Simulation summary

PBEsol+DMFT predicts that B3 Ga1 Mo3 in Imm2 has a Sommerfeld coefficient γ of 6.832 mJ/(mol K²).
harmonic phonons in HSE06 (as a correction to r²SCAN's) predicts that columbite magnesium metaniobate (MgNb2O6) has a phonon entropy at 298 K calculated with the HSE06 hybrid functional of 150.3 J/(mol K), a lattice heat capacity at 298 K from HSE06 harmonic phonons of 164.7 J/(mol K), an upper-to-lower edge frequency ratio of the lowest phonon band gap (HSE06, 1 if no gap) of 1, a maximum HSE06 phonon frequency at Γ (no NAC) of 930 cm-1, a largest imaginary phonon frequency (HSE06, given as negative, 0 if none) of 0 cm-1 and a minimum Γ-point optical mode frequency with the HSE06 hybrid functional (imaginary modes negative) of 74 cm-1. Experimentally, MgNb2O6 (Pbcn) has a highest zone-centre phonon of 906.8 cm⁻¹ (powder, doped, Raman).
r²SCAN+rVV10 gives Nb2NiSe5 in Cmcm an energy above the convex hull of 20 meV/atom, a cohesive energy (E_coh) of 4.84 eV atom⁻¹, an electronic DOS g(EF) of 0.20 per eV per atom, an unrenormalized Sommerfeld coefficient γ0 of 3.84 mJ/(mol K²) and a density of 6.02 g cm⁻³.
PBEsol predicts that In2Si2O7 in C2/m has a direction-averaged CLTE at room temperature of 2.201 ppm/K, a Gruneisen gamma at room temperature of 0.444, a heat capacity at room temperature under constant pressure of 189.5 J/(mol K) and an entropy at 298.15 K of 189.5 J/(mol K).
r2SCAN gives Cu1 Rh2 Zn1 in P4/mmm an energy above the convex hull of 67 meV/atom, a cohesive energy (E_coh) of 4.21 eV atom⁻¹, an electronic DOS g(EF) of 0.77 per eV per atom, an unrenormalized Sommerfeld coefficient γ0 of 7.28 mJ/(mol K²) and a density of 10.67 g cm⁻³.
r²SCAN+rVV10 predicts that EuAu3(CN)6·3H2O in P63/mcm has an energy above the convex hull of 274 meV/atom, a cohesive energy (E_coh) of 4.81 eV atom⁻¹, an electronic DOS g(EF) of 0.28 per eV per atom, an unrenormalized Sommerfeld coefficient γ0 of 16.8 mJ/(mol K²), a density of 4.86 g cm⁻³ and an energy of formation including the spin-orbit interaction of -0.356 eV atom⁻¹.
PBEsol+DMFT predicts that Mo1 N1 Ta1 in P4/nmm (under 6 GPa) has a Sommerfeld coefficient γ of 1.758 mJ/(mol K²).
r²SCAN, harmonic predicts that In1 O6 Y3 in Ia-3 has a band-edge frequency ratio f_upper/f_lower of the first phononic bandgap calculated with r2SCAN (1 if no gap exists) of 1.03, a vibrational zero-point energy at the r²SCAN level of 58.9 meV/atom, a harmonic vibrational entropy at 298 K from r2SCAN of 203 J/(mol K) and a r2SCAN harmonic volumetric specific heat at 298 K of 2.31 MJ/(m³·K).
r2SCAN predicts that NiPdSi2 in Pmc21 has an energy above the convex hull of 29 meV/atom, a cohesive energy (E_coh) of 5.00 eV atom⁻¹, an electronic DOS g(EF) of 0.25 per eV per atom, an unrenormalized Sommerfeld coefficient γ0 of 2.36 mJ/(mol K²) and a density of 6.90 g cm⁻³.
r2SCAN gives Ba₃MgNb₂O₉ (barium magnesium niobium oxide) in P-3m1 a molar heat capacity at constant volume at 50 K of 56 J/(mol K), a molar heat capacity at constant volume at 100 K of 142 J/(mol K), a molar heat capacity at constant volume at 200 K of 252 J/(mol K), a molar heat capacity at constant volume at 298 K of 303 J/(mol K), a molar heat capacity at constant volume at 600 K of 352 J/(mol K) and a molar heat capacity at constant volume at 1000 K of 366 J/(mol K).
r2SCAN gives Al2 Ba1 Mg1 Sn1 in Imm2 an energy above the convex hull of 69 meV/atom, a cohesive energy (E_coh) of 3.20 eV atom⁻¹, an electronic DOS g(EF) of 0.25 per eV per atom, an unrenormalized Sommerfeld coefficient γ0 of 3.00 mJ/(mol K²), a density of 4.18 g cm⁻³ and an energy of formation including the spin-orbit interaction of -0.361 eV atom⁻¹.
r2SCAN predicts that Ag4 Ba1 in Fmmm has an energy above the convex hull of 34 meV/atom, a cohesive energy (E_coh) of 2.86 eV atom⁻¹, an electronic DOS g(EF) of 0.23 per eV per atom, an unrenormalized Sommerfeld coefficient γ0 of 2.65 mJ/(mol K²) and a density of 7.57 g cm⁻³.
r2SCAN gives MgCd3O4 in P-43m a lowest Γ-point phonon frequency excluding acoustic modes (imaginary reported as negative) of 80.32 cm-1, a direction-averaged CLTE at room temperature of 2.125 ppm/K, a Gruneisen gamma at room temperature of 0.320, a heat capacity at room temperature under constant pressure of 163.52 J/(mol K) and an entropy at 298.15 K of 202.72 J/(mol K).
r2SCAN predicts that W2Ru5GaB2 in P4/mbm has an energy above the convex hull of 0.0 meV/atom, a cohesive energy (E_coh) of 6.59 eV atom⁻¹, an electronic DOS g(EF) of 0.23 per eV per atom, an unrenormalized Sommerfeld coefficient γ0 of 5.4 mJ/(mol K²), a density of 12.93 g cm⁻³ and an energy of formation including the spin-orbit interaction of -0.314 eV atom⁻¹.
r2SCAN predicts that TiFeRhIn in F-43m has an energy above the convex hull of 115 meV/atom, a cohesive energy (E_coh) of 4.67 eV atom⁻¹, an electronic DOS g(EF) of 0.62 per eV per atom, an unrenormalized Sommerfeld coefficient γ0 of 5.80 mJ/(mol K²) and a density of 8.81 g cm⁻³.
r²SCAN+U predicts that AgFeO2 in C2/c has a molar heat capacity at constant volume at 50 K of 17.2 J/(mol K), a molar heat capacity at constant volume at 100 K of 38.4 J/(mol K), a molar heat capacity at constant volume at 200 K of 68.0 J/(mol K), a molar heat capacity at constant volume at 298 K of 82.0 J/(mol K), a molar heat capacity at constant volume at 600 K of 94.8 J/(mol K) and a molar heat capacity at constant volume at 1000 K of 98.0 J/(mol K).
PBEsol+DMFT predicts that Pd4Ge in P2/m has a Sommerfeld coefficient γ of 3.960 mJ/(mol K²).
r²SCAN, harmonic gives Ta3GaN in Cmcm a band-edge frequency ratio f_upper/f_lower of the first phononic bandgap calculated with r2SCAN (1 if no gap exists) of 1.15, a vibrational zero-point energy at the r²SCAN level of 43.0 meV/atom and a harmonic vibrational entropy at 298 K from r2SCAN of 145.0 J/(mol K).
r²SCAN+rVV10 predicts that 69.9In₂O₃·23SnO₂·7.1Ga₂O₃ glass (remark: a learned potential made the glass) has a phonon contribution to the entropy at room temperature of 2.63 k_B per atom and an energy of zero-point motion of 61.8 meV/atom.
PET-MAD, harmonic, at constant volume, on a structure that the potential relaxed and DFT didn't gives Ga5 O4 Ru1 in C2/m a harmonic heat capacity at 298 K by a learned potential of 202 J/(mol K).
r2SCAN gives Au6 Ba2 In1 Si1 in R-3m an energy above the convex hull of 58 meV/atom, a cohesive energy (E_coh) of 3.73 eV atom⁻¹, an electronic DOS g(EF) of 0.34 per eV per atom, an unrenormalized Sommerfeld coefficient γ0 of 8.0 mJ/(mol K²), a density of 10.62 g cm⁻³ and an energy of formation including the spin-orbit interaction of -0.559 eV atom⁻¹.
r2SCAN gives Ba1 La1 Pd4 Sn2 in P-6m2 an energy above the convex hull of 38 meV/atom, a cohesive energy (E_coh) of 4.40 eV atom⁻¹, an electronic DOS g(EF) of 0.62 per eV per atom, an unrenormalized Sommerfeld coefficient γ0 of 11.68 mJ/(mol K²), a density of 8.05 g cm⁻³ and an energy of formation including the spin-orbit interaction of -0.790 eV atom⁻¹.
r2SCAN gives W₆₄Ta₂₄Cu₁₂ glass (remark: a learned potential made the glass) an electronic DOS g(EF) of 0.69 per eV per atom and a Sommerfeld parameter γ without mass enhancement of 1.9 ×10⁻⁴ k_B/K per atom.
PBEsol+DMFT predicts that Co3 Fe5 Mn2 in P2/m has a Sommerfeld coefficient γ of 80.24 mJ/(mol K²).
r2SCAN gives RbFeVSe3 in P21/m an energy above the convex hull of 31 meV/atom, a cohesive energy (E_coh) of 3.90 eV atom⁻¹, an electronic DOS g(EF) of 0.22 per eV per atom, an unrenormalized Sommerfeld coefficient γ0 of 3.12 mJ/(mol K²) and a density of 4.78 g cm⁻³.
PBEsol predicts that In4PAs2Sb in R3m has a lowest Γ-point phonon frequency excluding acoustic modes (imaginary reported as negative) of 29.24 cm-1, a direction-averaged CLTE at room temperature of 5.321 ppm/K, a Gruneisen gamma at room temperature of 0.627, a heat capacity at room temperature under constant pressure of 189.84 J/(mol K) and an entropy at 298.15 K of 310.08 J/(mol K).
PBEsol+DMFT predicts that VGa in Cmcm has a Sommerfeld coefficient γ of 3.786 mJ/(mol K²).
r2SCAN predicts that C1 Cu1 Ti3 in Pm-3m has an energy above the convex hull of 86 meV/atom, a cohesive energy (E_coh) of 5.54 eV atom⁻¹, an electronic DOS g(EF) of 0.44 per eV per atom, an unrenormalized Sommerfeld coefficient γ0 of 5.20 mJ/(mol K²) and a density of 5.20 g cm⁻³.
PBEsol+DMFT predicts that V2Fe3Sn3 in Pmmm (on the lattice of Mn2Fe3Sn3) has a Sommerfeld coefficient γ of 123.36 mJ/(mol K²).
r2SCAN gives Mn1 Ru4 V5 in P4/mmm an energy above the convex hull of 55 meV/atom, a cohesive energy (E_coh) of 5.47 eV atom⁻¹, an electronic DOS g(EF) of 0.91 per eV per atom, an unrenormalized Sommerfeld coefficient γ0 of 21.4 mJ/(mol K²) and a density of 8.87 g cm⁻³.
r2SCAN gives Bi1 Pt1 Zn1 in F-43m an energy above the convex hull of 133 meV/atom, a cohesive energy (E_coh) of 3.43 eV atom⁻¹, an electronic DOS g(EF) of 0.32 per eV per atom, an unrenormalized Sommerfeld coefficient γ0 of 2.25 mJ/(mol K²), a density of 12.15 g cm⁻³ and an energy of formation including the spin-orbit interaction of -0.214 eV atom⁻¹.
a learned potential, harmonic, on a structure that the potential relaxed and DFT didn't gives Sc2MgTiB4N2 in R-3m a MLIP ratio of the top to the bottom of the first phonon gap (1 if gapless) of 1, a MLIP zero-point energy E_ZPE of 87.5 meV/atom and a vibrational entropy at 298 K by a learned potential of 118 J/(mol K).